DFT results

Compound	Space group	System	Method	Remark	Highest optical phonon frequency at Γ [cm^-1]	experimental value
RbAgNb4P2S20	P1	-	HSEsol	without LO-TO splitting	632	-
CsCdYF₆	P312	-	HSE06	without LO-TO splitting	449	-
RhB	P-6m2	-	r2SCAN	without LO-TO splitting	517	-
chromium(II) sulfide	P6₃/mmc	with the lattice vectors of CrSe	PBEsol	without LO-TO splitting	248	-
Co₇Ga	Fm3̄m	-	HSE12	doubtful: the cell isn't fully relaxed; without LO-TO splitting	291	-
In₂MoWN₆	R3	-	PET-OMat-S (machine-learned potential)	without LO-TO splitting	890	-
Na₂CaHfTe₄	P2/m	at 4 GPa	PET-MAD-S 1.6 (machine-learned potential)	without LO-TO splitting	236	-
Ba₃OTe₂	P3̄m1	-	SevenNet-0 (machine-learned potential)	without LO-TO splitting	193	-
CsAgO	I4/mmm	-	r2SCAN+rVV10	without LO-TO splitting	504	-
LuMo5	P4/mmm	-	r2SCAN	without LO-TO splitting	264	-
CdPtSn₂O₆	Cmmm	ε_[001] = -0.75%, uniaxial	r2SCAN	without LO-TO splitting	728	-
ordered In₀.₈Al₀.₂N	Imm2	-	r2SCAN	without LO-TO splitting	681	-
KMgBN2	I-4m2	-	PBEsol	without LO-TO splitting	1673	-
Ga₃AlN₃As	P3m1	under +1.2% shear between [11̄00] and [112̄0]	r2SCAN	without LO-TO splitting	648	-
BaSr₂S₃	Immm	-	HSEsol	without LO-TO splitting	226	-
MgMoN2	P63/mmc	+0.8% biaxial strain in the (11-20) plane	r2SCAN	without LO-TO splitting	782	-
normal spinel magnesium orthotitanate	-	-	PBEsol	without LO-TO splitting	766	Mg2TiO4 (alloy, Fd-3m): highest zone-centre phonon 728 cm⁻¹ (Raman spectroscopy)
NiPt₅Fe₂	I4/mmm	-3.6% (001) biaxial strain	MACE-MPA-0 (machine-learned potential)	without LO-TO splitting	245	-
Mg₂Pd₂Sn	Immm	with the lattice vectors of Mg₂Pd₂Ga	PET-OMat-S (machine-learned potential)	without LO-TO splitting	290	-
ordered Mg₀.₈Hg₀.₂O	I4/m	-	SevenNet-0 (machine-learned potential)	without LO-TO splitting	571	-
AgAuSn₈	C222	-1% (100) biaxial strain	PET-OMat-S (machine-learned potential)	without LO-TO splitting	135	-
selenate jarosite RbFe₃(SeO₄)₂(OH)₆	-	-	r2SCAN+U	without LO-TO splitting	3605	-
calcium metaphosphate	C2/m	-	r2SCAN	without LO-TO splitting	1281	-
CsDyZnTe3	Cmcm	-	r2SCAN+rVV10	without LO-TO splitting	189	-